Simulation summary

With r2SCAN meta-GGA, we obtain for Pd6Si6Sr in No. 72 a permittivity at 633 nm (ε1) of 1.6 and a permittivity at 633 nm (ε2) of 19. Calculations on LaSnZr in No. 129 with r2SCAN meta-GGA yield a states at Fermi level with spin-orbit coupling of 0.54 per eV per atom. Calculations on Au5Ir in No. 12 with PET-OMat-S (machine-learned potential) yield a lowest optical phonon at the zone centre (negative if imaginary) of 46.63 cm⁻¹. Calculations on BeCl4In2 in No. 121 with r2SCAN+rVV10 yield an energy above hull of 0.0 meV/atom, a cohesive energy of 3.40 eV/atom and a density of 3.85 g/cm³. With r2SCAN meta-GGA, we obtain for ilmenite-type O3SiZn in No. 148 (for T = 300 K) a lattice thermal conductivity of 13 W/(m K), an isotopically pure lattice thermal conductivity of 13 W/(m K), a lattice thermal conductivity in 100 nm grains of 8.1 W/(m K), a lattice thermal diffusivity of 4.1 mm²/s, an isochoric heat capacity of 3.07 MJ/(m³ K) and a heat capacity weighted anharmonic linewidth percent of frequency of 1.4. Calculations on amorphous Zr51Al37La12 oxide with r2SCAN+rVV10 (remark: a learned potential made the glass) yield a density of 4.840 g/cm³, a Young's modulus of 126.709 GPa, a mean coordination of the cations of 5.818, a mean bond length of 2.095 Å and a formation energy of -3.523 eV/atom. Calculations on the (11-20) surface of ZrNiGe in P63mc (4.1 Å film) with DFT (PBEsol) yield a surface energy of 2.10 J/m2. Calculations on Mg3TeO6 in R-3 (no spin) with r2SCAN meta-GGA yield a density of 4.47 g/cm³ and a cohesive energy of 4.78 eV/atom. Experiment gives Mg3TeO6 (rhombohedral Mg3TeO6 type, R-3) a density of 4.47 g/cm³ (X-ray density). Calculations on Ge6MgV6 in No. 191 with r2SCAN meta-GGA yield a plasma frequency of 2.74 eV, a rms Fermi velocity of 3.26 ×10⁵ m/s, a resistivity times mean free path of 25.2 ×10⁻¹⁶ Ω m², a lowest plasma frequency of 2.18 eV, a highest plasma frequency of 2.98 eV and a resistivity times mean free path along best axis of 23.1 ×10⁻¹⁶ Ω m². With PET-MAD-S 1.6 (machine-learned potential), we obtain for CdPtRh2 in No. 65 (in the PtRh2Zn lattice) a lowest optical phonon at the zone centre (negative if imaginary) of 92.05 cm⁻¹. Calculations on a-As44Ge26Te21Se9 with r2SCAN+rVV10 (remark: a learned potential made the glass) yield a density of 5.056 g/cm³, a Young's modulus of 29.519 GPa, a mean coordination of 2.973, a mean bond length of 2.529 Å and a formation energy of 0.060 eV/atom. With r2SCAN+SOC, we obtain for Cu2HgSnSe2S2 in C2 (remark: The undoped crystal's own electrons and holes change the coefficient by 10 μV/K or more up to 10¹⁹ per cm³ at 300 K, up to 10²⁰ at 600 K and up to 10²⁰ at 900 K, and the second set's often at heavier doping and lower temperature too. Those values, of which some even have their sign reversed, hang on the gap, and on giving electrons and holes the same relaxation time. r2SCAN can close a real gap. HSE06 gives these bands a gap of 0.49 eV) a undoped Seebeck coefficient (best conducting, 300 K) of -39 μV/K, a undoped Seebeck coefficient (best conducting, 600 K) of -40 μV/K, a undoped Seebeck coefficient (best conducting, 900 K) of -51 μV/K, a undoped Seebeck coefficient (second, 300 K) of -47 μV/K, a undoped Seebeck coefficient (second, 600 K) of -34 μV/K and a undoped Seebeck coefficient (second, 900 K) of -41 μV/K. With r2SCAN meta-GGA, we obtain for Ba2GdPaO6 in C2/m a net moment of 0.70 μB/atom. Calculations on electrons in CuHg2BS4 in I-4 with r2SCAN+SOC (remark: The undoped crystal's own electrons and holes change the coefficient by 10 μV/K or more up to 10¹⁸ per cm³ at 600 K and up to 10¹⁹ at 900 K, and the second set's often at heavier doping and lower temperature too. Those values hang on the gap, and on giving electrons and holes the same relaxation time. r2SCAN usually makes a gap too narrow. HSE06 gives these bands a gap of 1.27 eV) yield a Seebeck coefficient at 600 K (doping 1e+18 per cm³) of -304 μV/K, a Seebeck coefficient at 600 K (doping 1e+19 per cm³) of -158 μV/K and a Seebeck coefficient at 600 K (doping 1e+20 per cm³) of -91 μV/K. Calculations on Rb2SeCl4I2 in I4/mmm with PET-OMat-S+D3(BJ) (machine-learned potential) yield a highest zone-centre vibration of the computed cell of 256.6 cm⁻¹. Calculations on ScTa2Pt9 in P4/mmm with r2SCAN meta-GGA yield an electrons per atom (filled shells, Sc 3d) of 1.8, a band centre from the Fermi level (filled shells, Sc 3d) of -4.09 eV, an electrons per atom (filled shells, Ta 5d) of 3.8, a band centre from the Fermi level (filled shells, Ta 5d) of -4.70 eV, an electrons per atom (filled shells, Pt 5d) of 8.9 and a band centre from the Fermi level (filled shells, Pt 5d) of -4.56 eV. Calculations on electrons in Cu2In2S3Se in No. 5 with r2SCAN+SOC (remark: The undoped crystal's own electrons and holes change the coefficient by 10 μV/K or more up to 10¹⁸ per cm³ at 600 K and up to 10¹⁹ at 900 K, and the second set's often at heavier doping and lower temperature too. Those values hang on the gap, and on giving electrons and holes the same relaxation time. r2SCAN usually makes a gap too narrow. HSE06 gives these bands a gap of 1.09 eV) yield a highest power factor over relaxation time (300 K) of 0.98 ×10¹⁰ W/(m K² s), a highest power factor over relaxation time (600 K) of 2.8 ×10¹⁰ W/(m K² s) and a highest power factor over relaxation time (900 K) of 5.5 ×10¹⁰ W/(m K² s). With r2SCAN+rVV10, we obtain for HRbSe in No. 11 a hole mass (at 19° from [101]) of 1.6 m_e, a hole mass (at 5° from [10−1]) of 1.6 m_e and a hole mass (along b) of 1.8 m_e. Calculations on Cr substituting for Si in reidite (ZrSiO4) in I41/a (1 in 8) with N12 yield a calculated widest gap near the Fermi level of 1.179 eV and a calculated gap between filled and empty levels of 1.179 eV. Measurements on undoped ZrSiO4 (I41/amd) find a band gap of 7.1 eV (estimate from synchrotron-excited luminescence spectra). With r2SCAN meta-GGA, we obtain for In5Pd6Ti in No. 65 a plasma frequency of 3.77 eV, a rms Fermi velocity of 4.60 ×10⁵ m/s, a resistivity times mean free path of 18.2 ×10⁻¹⁶ Ω m², a lowest plasma frequency of 2.78 eV, a highest plasma frequency of 4.44 eV and a resistivity times mean free path along best axis of 13.7 ×10⁻¹⁶ Ω m². Calculations on holes in AgInSSe in No. 9 with r2SCAN+SOC (remark: The undoped crystal's own electrons and holes change the coefficient by 10 μV/K or more up to 10¹⁹ per cm³ at 900 K, and the second set's often at heavier doping and lower temperature too. Those values, of which some even have their sign reversed, hang on the gap, and on giving electrons and holes the same relaxation time. r2SCAN usually makes a gap too narrow. HSE06 gives these bands a gap of 1.22 eV) yield a Seebeck coefficient at 600 K (doping 1e+18 per cm³) of 616 μV/K, a Seebeck coefficient at 600 K (doping 1e+19 per cm³) of 430 μV/K, a Seebeck coefficient at 600 K (doping 1e+20 per cm³) of 251 μV/K and a Seebeck coefficient at 600 K (doping 1e+21 per cm³) of 119 μV/K. With r2SCAN meta-GGA, we obtain for NpO8RbS2 in No. 14 a calculated least direct gap of 2.06 eV and a calculated band gap with spin-orbit coupling of 1.94 eV. With r2SCAN+rVV10, we obtain for amorphous In95Al5 oxide (remark: a learned potential made the glass; this method failed its lab check; its conductivities tend to be low) a Allen-Feldman thermal conductivity (100 K) of 0.445 W/(m K), a Allen-Feldman thermal conductivity (150 K) of 0.582 W/(m K), a Allen-Feldman thermal conductivity (200 K) of 0.676 W/(m K), a Allen-Feldman thermal conductivity (250 K) of 0.740 W/(m K), a Allen-Feldman thermal conductivity (400 K) of 0.835 W/(m K) and a Allen-Feldman thermal conductivity (500 K) of 0.863 W/(m K). With r2SCAN meta-GGA, we obtain for Ag2Ga2GeO6 in No. 12 a field gradient Vzz (Ag) of -18.2 ×10²¹ V/m², a field gradient's asymmetry (Ag) of 0.03, a field gradient Vzz (Ga) of 4.14 ×10²¹ V/m², a field gradient's asymmetry (Ga) of 0.31, a quadrupole coupling size (Ga) of 17.1 MHz and a highest NQR line (Ga) of 8.69 MHz. Calculations on Al4CO3Ti8 in No. 164 with r2SCAN meta-GGA yield a bulk modulus of 160 GPa. With r2SCAN meta-GGA, we obtain for Sc6SnZn5 in No. 65 a nearest neighbours (Sc–Zn) of 2.83 Å and a nearest neighbours (Sc–Sn) of 2.96 Å. With HSE06 hybrid DFT, we obtain for FePO4·2H2O in P21/c a sizes of the largest moments within atomic spheres (Fe) of 4.10 μB. Calculations on half-Heusler HoNiSb with r2SCAN meta-GGA yield an electron Frohlich coupling of 0.211, an electron polaron binding of 5.0 meV, a hole Frohlich coupling of 0.127, a hole polaron binding of 3.0 meV, a hole polaron mass of 0.33 m_e and a mean longitudinal polar phonon of 24 meV. Calculations on a-Si0.65B0.35O0.482N0.895 with r2SCAN+rVV10 (remark: a learned potential made the glass) yield a longitudinal speed of sound of 8.49 km/s and a transverse speed of sound of 4.87 km/s. With r2SCAN meta-GGA, we obtain for CCo3GeSc in No. 191 a states at the Fermi level per eV per atom of its element (Sc 3d) of 0.30, a states at the Fermi level per eV per atom of its element (Co 3d) of 0.28, a states at the Fermi level per eV per atom of its element (Ge 4s) of 0.007, a states at the Fermi level per eV per atom of its element (Ge 4p) of 0.073 and a states at the Fermi level per eV per atom of its element (C 2p) of 0.098. With r2SCAN+SOC, we obtain for AgGaI4O12 in No. 2 a valence spin splitting of 0.00 meV, a valence spin splitting coefficient α of 0.00 eV Å, a conduction spin splitting of 0.00 meV and a conduction spin splitting coefficient α of 0.00 eV Å. With r2SCAN+U, we obtain for calcite-type BCrO3 a highest phonon frequency of 1367 cm-1, a highest longitudinal phonon frequency at gamma of 1360 cm-1, a mean phonon frequency of 578 cm-1, a Debye temperature of the mean phonon frequency of 1109 K, a widest phonon gap of 273 cm-1 and a zero point energy of 107.5 meV/atom.